Calculated properties

- Fe2BP3O12 [P63/m], at 600 K: r²SCAN+U cubic forces at classical thermal displacements percent of harmonic 18, four phonon percent of heat carrying phonons scattering 27, tunnelling percent of conductivity 27
- Fe2O6PbZr [R32]: HSE06 net moment 1.00 μB/atom
- 67.1SiO2-17.6P2O5-15.3CaO glass (mol%): r2SCAN (remark: a learned potential made the glass) static dielectric constant 4.56
- Mg2N2Sr [P-3m1]: r²SCAN+rVV10 bulk modulus 104 GPa
- C2H5KN3O3PS2 [P-1], hole transport: r²SCAN+SOC (remark: The holes are so heavy that they may hop rather than move in bands, which the calculation assumes) Seebeck coefficient at 900 K (doping 1e+18 per cm³) 768 μV/K, Seebeck coefficient at 900 K (doping 1e+19 per cm³) 570 μV/K, Seebeck coefficient at 900 K (doping 1e+20 per cm³) 371 μV/K, Seebeck coefficient at 900 K (doping 1e+21 per cm³) 167 μV/K
- Ga2Pt9Zr [P4/mmm]: r2SCAN reflectance (450 nm) 65 %, reflectance (550 nm) 60 %, reflectance (633 nm) 56 %, reflectance (650 nm) 57 %
- largely disordered Y3Tc/a-HfO2 interface, with 4.5 O/nm² at the interface: r²SCAN with HSE06 band edges (remark: a learned potential made the glass; doubtful) hole barrier 4.65 eV
- C4CoY3 [P-1]: r2SCAN mean Bader charge (Y) 1.70 e, mean Bader charge (Co) -0.39 e, mean Bader charge (C) -1.18 e
- Sr2Mn2OTe2F2 [I4/mmm], -0.5% uniaxial strain along [110]: PBEsol lowest optical phonon at the zone centre (negative if imaginary) 56.91 cm⁻¹
- β-Co2As2O7 [C2/m]: r²SCAN+U volume 11.9 Å³/atom; vs measured: Co2As2O7 (P-1): volume = 11.81 Å³/atom (295 K, diffraction)
- In4NiPdSr2 [Amm2]: r2SCAN reflectance (450 nm) 52 %, reflectance (550 nm) 51 %, reflectance (633 nm) 49 %, reflectance (650 nm) 50 %
- CoLa2NiO6 [R-3], temperature: 300 K: r²SCAN+U lattice thermal conductivity within one 100 nm grain (a) 2.6 W/(m K), lattice thermal conductivity within one 100 nm grain (b) 2.6 W/(m K), lattice thermal conductivity within one 100 nm grain (c) 3.0 W/(m K)
- Sc2Se6Tl3V [C2/m]: r²SCAN+rVV10 electrons per atom (filled shells, Se 4p) 4.7, band centre from the Fermi level (filled shells, Se 4p) -2.93 eV
- Li5O6Pu [C2/m]: r2SCAN electron mass (along b) 3.5 m_e, electron mass (at 4° from the normal to the ab plane) 6.0 m_e, electron mass (at 4° from a) 7.1 m_e
- Ni16Sc6Si7 G-phase: r2SCAN magnetisation 0.032 T, spin polarisation at Fermi level 3 %
- MgIn4P4Te [R3m]: r2SCAN electronic permittivity by r2SCAN 8.88